| crystal | space group | system | method | remark | result | lab value |
|---|---|---|---|---|---|---|
| ZrMnSr$_{2}$O$_{6}$ | Fm$\bar{3}$m | - | r²SCAN+U | - | θ$_{CW}$ -100 K | - |
| ordered Ta$_{0.25}$Nb$_{0.75}$Mn | P4/mmm | - | r2SCAN meta-GGA | - | volume-normalised absorption cross-section of a small spherical particle in water over 400–700 nm 6.9 μm²/μm³; volume-normalised absorption cross-section of a small spherical particle in water over 700–1350 nm 2.1 μm²/μm³ | - |
| Ca2Au | Cmce | +0.5% uniaxial strain along [100] | DFT (PBEsol) | without LO-TO splitting | highest phonon wavenumber at q = 0 (without LO–TO splitting) 178 cm-1 | - |
| V$_{4}$BC$_{2}$ | Cmcm | - | r2SCAN meta-GGA | - | V 3d PDOS at E$_{F}$ (states/eV/V atom) 0.72; B 2p PDOS at E$_{F}$ (states/eV/B atom) 0.057; C 2p PDOS at E$_{F}$ (states/eV/C atom) 0.052 | - |
| Au$_{4}$AgPd$_{7}$ | P$\bar{1}$ | - | r2SCAN meta-GGA | - | atomic volume 16 A^3/atom | - |
| UCaO$_{4}$ | R$\bar{3}$m | - | r2SCAN meta-GGA | - | mean longitudinal optical phonon energy 71 meV | - |
| L-cysteine form I (C$_{3}$H$_{7}$NO$_{2}$S) | - | - | r²SCAN+D3(BJ)-ATM | - | atomic volume 9 A^3/atom | volume = 9.40 Å³/atom (30 K, diffraction) |
| α-MoO3 | Pnma | on the r2SCAN+rVV10 structure | evGW0 | - | calculated E$_{gap}$ 3.9 eV | band gap = 3.2 eV (orthorhombic alpha-MoO3) |
| NiGeTeO$_{6}$ | P$\bar{3}$1c | - | r²SCAN+U | - | conduction-band effective mass parallel to the ab plane 0.32 m0; electron effective mass m$_{e}$* along the c direction 0.42 m0 | - |
| YSc5Ir6 | Cmmm | - | r2SCAN meta-GGA | - | total DOS at the Fermi energy calculated with SOC 0.25 per eV per atom; cohesive energy with SOC 6.23 eV per atom | - |
| WBaF$_{6}$ | C2/m | - | r²SCAN+U | - | hole mass 4° off the c-axis 16 m0; hole eff. mass (4° from bc-plane normal) 36 m0 | - |
| Ga$_{2}$In$_{3}$P$_{2}$Sb$_{3}$ | R3m | -1% uniaxial strain along [0001] | r2SCAN meta-GGA | - | lowest ω$_{opt}$(Γ) (< 0 if imaginary) 28.89 cm-1 | - |
| GeSi2 | I41/amd | (110) surface, 6.9 Å film, hydrogen-capped | HISS | - | calculated E$_{gap}$ 2.7 eV | - |
| AlFeY | Imma | - | r2SCAN meta-GGA | - | mean Y Bader volume 16.3 Å3; mean Fe Bader volume 20.6 Å3; mean Al Bader volume 19.2 Å3 | - |
| Sr3Nb4O12 | Im-3 | - | r²SCAN with the coupling to phonons | - | Sommerfeld coefficient γ (r2SCAN, SOC-corrected where applicable) 10.63 mJ/(mol K²) | - |
| PdCu$_{2}$F$_{6}$ | C2/c | - | r²SCAN+U | - | energy above the ground-state hull 118 meV/atom; ρ$_{calc}$ 4.52 g/cm³ | - |
| Sr2Cu(BO3)2 | No. 14 | evaluated at temperature T = 600 K | r2SCAN meta-GGA | - | a-axis lattice thermal conductivity 1.5 W/(m K); phonon thermal conductivity along b 2.0 W/(m K); c-axis lattice thermal conductivity 2.0 W/(m K) | - |
| Al$_{2}$In$_{3}$Y$_{3}$ | Cmcm | - | r2SCAN meta-GGA | - | volume-normalised absorption cross-section of a small spherical particle in water over 400–700 nm 15 μm²/μm³; volume-normalised absorption cross-section of a small spherical particle in water over 700–1350 nm 6.0 μm²/μm³ | - |
| CuLaBaS$_{3}$ | P2$_{1}$/m | - | r2SCAN meta-GGA | - | atomic volume 26 A^3/atom | - |
| InSrIO$_{6}$ | P$\bar{3}$1c | - | r²SCAN shifted to the HSE06 gap | - | real part of the refractive index at 589 nm with the electric field perpendicular to c 1.83; RI at 589 nm (along c) 1.78 | - |
| InZr$_{5}$ | P$\bar{6}$2m | Cd$_{\mathrm{In}}$, 1 in 6 | r²SCAN+SOC | - | ΔE$_{sub}$ 0.8 eV | - |
| Pd$_{6}$MnW | P4/mmm | - | r2SCAN meta-GGA | - | mean W Bader volume 13.8 Å3; mean Mn Bader volume 11.3 Å3; mean Pd Bader volume 15.7 Å3 | - |
| TiPt$_{2}$O$_{6}$ | P4$_{2}$/mnm | temperature: 300 | r²SCAN+U | - | largest principal value of the r2SCAN+U BTE lattice thermal conductivity tensor at room temperature 36.34 W/(m K); directionally averaged isotopically pure lattice thermal conductivity κ$_{lat}$ at room temperature from the Boltzmann transport equation with r²SCAN+U 30.26 W/(m K); four-phonon contribution to the total scattering rate of heat-carrying phonons at room temperature (BTE, r2SCAN+U) 3.5 %; MFP above which phonons contribute half of κ$_{L}$ at room temperature from the Boltzmann transport equation with r²SCAN+U 85.5 nm; lattice thermal conductivity along the a axis at room temperature from the Boltzmann transport equation with r2SCAN+U 26.68 W/(m K); lattice thermal conductivity along the b axis at room temperature (BTE, r2SCAN+U) 26.68 W/(m K) | - |
| Pb$_{4}$Rb$_{3}$F$_{12}$ | Im$\bar{3}$ | - | r2SCAN meta-GGA | - | net magnetic moment μ 0.0 μ_B/atom | - |